Calculated properties

Q: What does r2SCAN+rVV10 give for C14H14O6 (space group P-1)?
A: The V/N is 9 Å³ per atom.

Task: estimate the DFT-r2SCAN result for Ti8ON7 (space group Fm-3m) (remark: metallic, and in good metals electrons carry most of the heat).
Answer: electronic heat conductivity λe at room temperature by the Wiedemann–Franz–Lorenz law 23 W/m-K, Pugh's ductility index (B/G) 1.53, longitudinal wave velocity 9.92 km/s, transverse acoustic velocity 5.87 km/s, vm 6.50 km/s, θ_Debye 912 K and minimum phonon thermal conductivity 2.7 W/m-K

Q: What does DFT-r2SCAN give for Y2FeIr4Si3 (space group P-4m2)?
A: The Fermi-level DOS projected onto Y 4d orbitals (per eV per Y atom) is 0.64, the Fermi-level DOS projected onto Fe 3d orbitals (per eV per Fe atom) is 0.43, the Fermi-level DOS projected onto Ir 5d orbitals (per eV per Ir atom) is 0.26 and the Fermi-level DOS projected onto Si 3p orbitals (per eV per Si atom) is 0.33.

Q: What does r2SCAN+rVV10 give for ZnErRbTe3 (space group #63)?
A: The single-axis rms displacement u_rms (Rb, 298 K) is 0.163 Å, the single-axis rms displacement u_rms (Er, 298 K) is 0.114 Å, the single-axis rms displacement u_rms (Zn, 298 K) is 0.130 Å and the single-axis rms displacement u_rms (Te, 298 K) is 0.115 Å.

Q: What does DFT-r2SCAN give for Nd2MoO10Se2 (space group #2)?
A: The effective mass of holes at 4° to the ac-plane normal is 6.0 m₀ and the mh at 5° to [100] is 27 m₀.

Q: What does rigid-ion Morse (force field) give for ZnMg3Si2O8 (space group #8) (+3% uniaxial strain along [001], other dimensions held)?
A: The softest optical mode frequency at q = 0 (negative if unstable) is 67.76 cm⁻¹.

Q: What does r2SCAN+U give for Fe7As6O24 (space group #2)?
A: The mean Bader atomic volume of iron is 9.1 Å3, the mean Bader atomic volume of arsenic is 7.6 Å3 and the mean Bader atomic volume of oxygen is 14.2 Å3.

Q: What does DFT-r2SCAN give for MoAl6Cd4O16 (space group #217) (remark: has imaginary modes)?
A: The ε_inf is 2.98, the phonon contribution to the static permittivity is 3.65, the refractive index n is 1.72, the birefringence is 0.000, the normal-incidence reflectivity from ε∞ is 0.071 and the electronic polarizability is 37.0 Å³ per formula unit.

Q: What does r2SCAN+rVV10 give for C11H19Cl2NO3RuS2 (space group #2)?
A: The C 2p orbital occupancy per atom is 2.8, the mean energy of the filled carbon 2p states measured from the valence band edge is -5.82 eV, the O 2p orbital occupancy per atom is 4.7, the mean energy of the filled oxygen 2p states measured from the valence band edge is -4.27 eV, the S 3p orbital occupancy per atom is 2.5 and the mean energy of the filled sulfur 3p states measured from the valence band edge is -6.49 eV.

Task: estimate the DFT-r2SCAN result for the (1 1 0) face of CoSc (space group #221) (outermost layer CoSc, subsurface CoSc).
Answer: surface energy γ 2.0 J/m2

Task: estimate the DFT-HSE06 result for P_S in B1 CaS.
Answer: E(+/3+) - E_VBM 0.50 eV, E_CBM - E(+/3+) 2.92 eV, E(0/+) - E_VBM 0.53 eV, E_CBM - E(0/+) 2.89 eV, E(-/0) - E_VBM 1.41 eV and E_CBM - E(-/0) 2.00 eV

Task: estimate the r2SCAN+rVV10 result for Pnma IrSi(011) on Fdd2 Y3Ge5(010).
Answer: separation work 2.28 J/m2, smallest cross-interface atomic separation 2.48 Å and CPD 1.19 eV

Experiment gives NbN (hexagonal epsilon-NbN, P63/mmc) at ambient pressure a Poisson's ratio of 0.272 (ceramic, 300 K, ultrasonic interferometry), a longitudinal speed of sound of 8.77 km/s (ceramic, 300 K, ultrasonic interferometry), a transverse speed of sound of 4.91 km/s (ceramic, 300 K, ultrasonic interferometry) and a Debye temperature of 738 K (ceramic, 300 K, from elastic constants, ultrasonic interferometry).
Q: What does PET-OMAD-S (machine-learned potential) give for WC-type NbN (space group P-6m2) (at 2.5 GPa)?
A: The second-order elastic constant C44 is 189.8 GPa, the VRH Poisson's ratio is 0.242, the longitudinal wave velocity of the polycrystalline aggregate is 8.181 km/s, the vt (polycrystal) is 4.776 km/s and the Debye temperature from elastic constants is 718.4 K.

Task: estimate the DFT-r2SCAN result for Al7Cu2La2Ca (space group #166).
Answer: Vzz(Ca) 1.19 ×10²¹ V/m², electric field gradient asymmetry η at the calcium nucleus 0.00, size of the Ca NMR quadrupolar coupling CQ 1.17 MHz, max. NQR freq. (Ca) 0.251 MHz, Vzz(La) -3.14 ×10²¹ V/m² and electric field gradient asymmetry η at the lanthanum nucleus 0.00

Q: What does r2SCAN+U+rVV10 shifted to the HSE06 gap give for Ti2InI6 (space group #5)?
A: The theoretical onset–gap separation (E_onset − E_gap) is 0.12 eV, the lowest photon energy with direct absorption coefficient α_dir ≥ 10 μm⁻¹ is 2.51 eV, the optical absorption coefficient for vertical transitions at a wavelength of 589 nm is 5.1 per μm and the theoretical maximum power conversion efficiency of a 0.5 μm thick solar cell from direct absorption is 23.9 %.

Task: estimate the r2SCAN + spin-orbit coupling result for holes in AgBiF4 (space group P4/mmm) (remark: The holes are so heavy that they may hop rather than move in bands, which the calculation assumes).
Answer: Seebeck coefficient S at T = 900 K and doping concentration 1e+18 cm⁻³ 900 μV K⁻¹, Seebeck coefficient S at T = 900 K and doping concentration 1e+19 cm⁻³ 702 μV K⁻¹, Seebeck coefficient S at T = 900 K and doping concentration 1e+20 cm⁻³ 504 μV K⁻¹ and Seebeck coefficient S at T = 900 K and doping concentration 1e+21 cm⁻³ 305 μV K⁻¹

Task: estimate the r2SCAN+rVV10 result for the (21-30) face of Bi3Pb4 (space group #148).
Answer: surface energy γ 0.5 J/m2

Q: What does r2SCAN + spin-orbit coupling give for CB electrons in CuAu-ordered AlInAs2?
A: The largest ratio of power factor to scattering time at room temperature is 4.4 ×10¹⁰ W/(m K² s), the largest ratio of power factor to scattering time at 600 K is 21 ×10¹⁰ W/(m K² s) and the largest ratio of power factor to scattering time at 900 K is 51 ×10¹⁰ W/(m K² s).

Q: What does DFT-r2SCAN give for Rb2O2 (space group Cmce)?
A: The hole eff. mass (b direction) is 7.4 m₀, the hole effective mass along [100] is 11 m₀ and the hole eff. mass (c direction) is 21 m₀.

Task: estimate the r2SCAN+rVV10 with HSE06 band edges result for Al on Si's site in Ba13Sn8Si6As22 (space group I-42m) (site 8i at 0.08 0.08 0.6, in the growth that favours it most).
Answer: formation energy ΔEf with the Fermi level at the center of the bandgap 0.20 eV

Q: What does r2SCAN+rVV10 give for Fr2SiTe3 (space group C2/m)?
A: The distance to the convex hull is 0.0 meV atom⁻¹, the crystallographic density Dx is 5.25 g/cm3 and the formation energy per atom including spin-orbit coupling is -0.802 eV/atom.

Task: estimate the DFT-PBEsol result for AlInHf4 (space group #187).
Answer: softest optical mode frequency at q = 0 (negative if unstable) 57.24 cm⁻¹, phonon-induced electrical resistivity parallel to the basal plane at room temperature 70.09 uOhm cm, phonon contribution to the c-axis resistivity at room temperature 37.59 uOhm cm, λ 0.635 and electron mean free path (EMFP) at room temperature 2.417 nm

Q: What does DFT-r2SCAN give for MgAg2Li2Cl6 (space group #12)?
A: The electron DOS effective mass is 0.44 m₀, the effective density of states in the conduction band at room temperature is 7.2e+18 per cm³, the ΔE to next CB is 1.82 eV, the hole effective mass is 2.5 m₀, the density of states effective mass of holes is 7.1 m₀ and the effective DOS Nv (T = 300 K) is 4.8e+20 per cm³.

Q: What does r2SCAN+rVV10 give for the cubic ZrIr3 (111)/trigonal TiSe2 (0001) interface?
A: The separation work is 1.66 J/m2, the smallest cross-interface atomic separation is 2.52 Å and the CPD is -0.620 eV.